Computed values

DFT-PBEsol predicts that HgTe (P42/mnm) (+0.5% biaxial strain in the (001) plane) (remark: without LO-TO splitting) has a highest Γ-point phonon frequency of 137 cm^-1. In experiments on HgTe (zinc blende, F-43m), the highest zone-centre phonon is 116 cm⁻¹ (film, 1.5 K, resonant Raman scattering).

hybrid DFT (HSE06) gives Co on Zn's site in CaZn2As2 (P-3m1) a (0/-1) thermodynamic transition level above the valence band edge of 0.64 eV and a (0/-1) thermodynamic transition level below the conduction band edge of 0.64 eV.

r2SCAN+SOC gives Cu5Au3 (Cmmm, no. 65) (at a pressure of 12 GPa) a mean atomic volume of 12.9 Å^3/atom.

r2SCAN+SOC predicts that electrons in HgAg2SiTe4 (I-42m, no. 121) (remark: The undoped crystal's own electrons and holes change the coefficient by 10 μV/K or more up to 10¹⁹ per cm³ at 600 K and up to 10¹⁹ at 900 K, and the second set's often at heavier doping and lower temperature too. Those values hang on the gap, and on giving electrons and holes the same relaxation time. r2SCAN usually makes a gap too narrow. HSE06 gives these bands a gap of 0.48 eV) has a maximum power factor divided by relaxation time at 300 K of 4.0 ×10¹⁰ W/(m K² s), a maximum power factor divided by relaxation time at 600 K of 13 ×10¹⁰ W/(m K² s) and a maximum power factor divided by relaxation time at 900 K of 25 ×10¹⁰ W/(m K² s).

DFT (r2SCAN) gives a ZnPt2RhSc4(10-11) slab (R-3m, no. 166) (outermost layer Sc, subsurface Pt, Sc and Rh) an E_vac − EF of 3.21 eV.

r2SCAN+rVV10 shifted to the HSE06 gap gives AuPd2AgF8 (P-1, no. 2) a calculated blueshift of the absorption onset from the bandgap of 0.11 eV, a direct optical absorption onset E_onset at 10 μm⁻¹ of 1.26 eV and a photovoltaic efficiency limit of a 0.5 μm film from direct optical transitions of 29.3 %.

DFT (r2SCAN) gives WCrN2 (Pmm2, no. 25) (+0.8% isotropic strain within the (001) plane) a density of electronic states g(E) within roughly 0.2 eV on either side of the Fermi level of 0.654 states/eV per atom, an average band velocity magnitude at EF of 3.228 10⁵ m/s, a strain energy Es of 3.114 meV atom⁻¹ and an average in-plane stress (tensile positive) of 6.742 GPa.

r2SCAN+U gives MgMn2Ge4O12 (C2) a modulus of rigidity (G) of 53.9 GPa, a Young's modulus of elasticity of 140 GPa, a Poisson ratio of 0.30, a crystallographic density Dx of 4.50 g/cm^3, a bulk modulus of 114 GPa and a universal elastic anisotropy index of 0.18.

r2SCAN+rVV10 predicts that Pd2BiTe2 (P6_3/mmc, no. 194) has a Bi 6s partial density of states at the Fermi level per eV per Bi atom of 0.053, a Bi 6p partial density of states at the Fermi level per eV per Bi atom of 0.28, a Pd 4d partial density of states at the Fermi level per eV per Pd atom of 0.30, a Te 5s partial density of states at the Fermi level per eV per Te atom of 0.026 and a Te 5p partial density of states at the Fermi level per eV per Te atom of 0.65.

DFT (r2SCAN) gives SnNi2Zr2 (P4/mbm, no. 127) a modulus of the nickel nuclear quadrupole coupling e²Qq/h of 13.3 MHz, a Ni NQR frequency ν_NQR (highest line) of 7.22 MHz, a Sn-site Vzz of 10.4 ×10²¹ V/m² and a tin electric field gradient (EFG) asymmetry parameter of 0.00.

MS1 gives IrW (P4/nmm, no. 129) a mean atomic volume of 14.8 Å^3/atom. In experiments on IrW (Pmma), the volume is 14.78 Å³/atom (diffraction).

DFT (r2SCAN) predicts that Ba2Zn3GaGe4 (P-4m2) has a stiffness coefficient c11 of 92.0 GPa, a stiffness coefficient c12 of 51.2 GPa, a stiffness coefficient c13 of 36.7 GPa, a stiffness coefficient c33 of 104 GPa, a stiffness coefficient c44 of 52.6 GPa and a stiffness coefficient c66 of 38.8 GPa.

DFT (r2SCAN) predicts that KNaSrSn (F-43m) has an orientation-averaged phonon thermal conductivity at 300 K of 1.079 W m⁻¹ K⁻¹ and a direction-averaged lattice contribution to the thermal conductivity at 300 K with every element isotopically pure of 1.084 W m⁻¹ K⁻¹.

DFT (r2SCAN) gives Al12Zn3Pd (P4/mmm, no. 123) an unscreened Drude plasma energy of 8.80 eV, a lowest principal unscreened plasma frequency of 7.55 eV, a position of the lowest plasmon resonance of 15.88 eV, a LSPR quality factor −ε′/ε″ (λ = 633 nm) of 0.98, a percentage of solar radiation absorbed by an opaque slab of 13 % and a fraction of daylight transmitted by a 10-nm-thick film of 9 %.

DFT (r2SCAN) predicts that Fe and Ga on each other's sites in D019 GaFe3 (P6_3/mmc, no. 194) (charge: 0) has a formation energy of a close antisite pair of 1.12 eV.

DFT (r2SCAN) gives Au3Y2Si2 (C2/m, no. 12) a reflectance (λ = 450 nm) of 52 %, a reflectance (λ = 550 nm) of 52 %, a reflectance (λ = 633 nm) of 54 % and a reflectance (λ = 650 nm) of 54 %.

hybrid DFT (HSE06) gives Zr2S (P-3m1) a calculated band gap of 0.00 eV.

DFT (LDA) gives copper on the vanadium site (6-fold site) in V3B2 (P4/mbm, no. 127) (Cu doping level: 16.7%) a density of electronic states g(E) within roughly 0.4 eV on either side of the Fermi level of 0.646 states/eV per atom.

hybrid DFT (HSE06) predicts that indium on the niobium site in double perovskite strontium aluminum niobate (1 in every 4 substituted) has a calculated E_gap (HOMO-LUMO) of 0.000 eV.

DFT (r2SCAN) gives CsLi2O3H3 (P2_1/m, no. 11) a stiffness coefficient c11 of 45.7 GPa, a stiffness coefficient c12 of 15.9 GPa, a stiffness coefficient c13 of 12.5 GPa, a stiffness coefficient c22 of 78.8 GPa, a stiffness coefficient c23 of 19.7 GPa and a stiffness coefficient c33 of 44.9 GPa.

PET-OMat-S (machine-learned potential) gives InTi2 (Cmcm, no. 63) (-0.75% isotropic strain within the (001) plane) (remark: without LO-TO splitting) a highest Γ-point phonon frequency of 264 cm^-1.

DFT (r2SCAN) gives Ni2CoScC (P4/mmm, no. 123) an interband contribution to ε2 at 0.5 eV of 30, an interband contribution to ε2 at 0.75 eV of 23, an interband contribution to ε2 at 1 eV of 22, an interband contribution to ε2 at 1.25 eV of 21, an interband contribution to ε2 at 1.5 eV of 18 and an interband contribution to ε2 at 2 eV of 15.

DFT (r2SCAN) gives Pd3Mg4 (R-3, no. 148) a CIE 1976 lightness of 85, a CIE 1976 a* coordinate of 5, a CIELAB yellow-blue coordinate b* of 18 and a CIELAB chroma C* of 18.

DFT (r2SCAN) gives a SnLa2O5(101) slab (Pnma, no. 62) (outermost layer SnO2, subsurface LaO2, from the bulk band edges) a valence band maximum below the vacuum level of 5.86 eV.

DFT (r2SCAN) predicts that chromium tetraphosphide (CrP4) (Cc, no. 9) has a stiffness coefficient c11 of 273 GPa, a stiffness coefficient c12 of 72.0 GPa, a stiffness coefficient c13 of 19.9 GPa, a stiffness coefficient c22 of 226 GPa, a stiffness coefficient c23 of 6.8 GPa and a stiffness coefficient c33 of 211 GPa.

DFT (r2SCAN) predicts that ScAlB2O6 (R-3, no. 148) has a distance to the convex hull of 2 meV atom⁻¹, an energy of cohesion of 6.82 eV per atom and a crystallographic density Dx of 3.53 g/cm^3.

DFT (r2SCAN) predicts that Ga4Co3Pt (R3, no. 146) (ferromagnetic order) has a density of electronic states g(E) within roughly 0.4 eV on either side of the Fermi level of 0.577 states/eV per atom, a spin polarisation near the Fermi level of -46.10 % and a largest atomic spin magnetic moment of 1.132 μ_B.

r2SCAN+rVV10 gives CsMgAs (P4/nmm) a mean atomic volume of 30.2 Å^3/atom.

r2SCAN+U gives CoKRbO3 (P2_1/m, no. 11) a distance to the convex hull of 39 meV atom⁻¹ and a crystallographic density Dx of 4.07 g/cm^3.

r2SCAN shifted to the HSE06 gap+SOC gives Cs2HfBi2 (Ibam) a RI at 589 nm (along a) of 2.86, a nb(589 nm) of 2.74 and a c-axis refractive index at 589 nm of 2.45.

DFT-PBEsol predicts that SmLiTe2 (R-3m, no. 166) has a crystallographic density Dx of 5.997 g/cm^3, an avg. NN distance rNN of 3.034 angstrom, a lattice parameter a of 4.402 angstrom, a unit cell dimension c of 20.42 angstrom and a mean nearest-neighbour (NN) distance of tellurium for a coordination number of 6 of 3.060 angstrom.

r2SCAN+rVV10 gives AgTa2Te4 (P3m1, no. 156) a density of electronic states g(E) within roughly 0.2 eV on either side of the Fermi level of 0.566 states/eV per atom.